derived from perturbation theory for the dielectric response (r2SCAN) predicts that sodium bismuth tin telluride (NaBiSn2Te4) (C2/m) has a largest principal refractive index of 5.50 and a mean Born effective charge Z* of bismuth of 8.36 e.

PET-OMat-S (machine-learned potential) gives tetragonal PtS (at a pressure of 12 GPa) a cell volume per atom of 17 Å^3/atom. As measured, PtS (P42/mmc) at ambient pressure has a volume of 18.36 Å³/atom (diffraction).

r2SCAN gives iridium antimonide (IrSb2) (P21/c) (temperature: 300) a proportion of heat-carrying phonon scattering due to four-phonon interactions in an r2SCAN BTE calculation at 300 K of 3 % and a phonon mean free path at 50% cumulative lattice thermal conductivity at 300 K (BTE, r2SCAN) of 92.3 nm.

r2SCAN gives MnSn3S4 (Pmn21) a density ρ of 4.44 g/cm³ and an E_coh of 3.71 eV atom⁻¹.

MACE-MPA-0 (machine-learned potential) predicts that SnMgGe2Sb4 (Cm) (uniaxial [010] strain of -3%) has a cell volume per atom of 26 Å^3/atom.

PBE0@PBE gives Al3Se2S (Cm) a theoretical minimum direct energy gap of 2.774 eV.

r2SCAN+U predicts that ZrMn5Si8O24 (P4/nbm) (remark: the magnetic order is undecided) has a site magnetic moment (max.) of 4.42 Bohr magnetons and a J_s of 0.66 T.

HSE06 gives barium hafnium nitride (BaHfN2) (P4/nmm) a theoretical minimum vertical gap between the valence and conduction bands of 2.36 eV, a density ρ of 7.99 g/cm³ and an energy relative to competing phases of -114 meV/atom. In experiments on it, the smallest direct gap is 2.18 eV (298 K, diffuse reflectance).

r2SCAN predicts that cesium tin fluoride (CsSnF3) (Pnma) has a magnetic moment of 0.0 μB per atom.

r2SCAN+rVV10 gives RuPo2 (F-43m) a ΔE_f of 0.1 eV atom⁻¹.

r2SCAN+rVV10 gives Th2COF2 (P-4m2) a density ρ of 9.10 g/cm³, an energy relative to competing phases of 8 meV/atom and an E_coh of 7.29 eV atom⁻¹.

PBE predicts that CuPt-type In0.5Ga0.5As (-1% equibiaxial strain in (0001)) has a cell volume per atom of 26 Å^3/atom.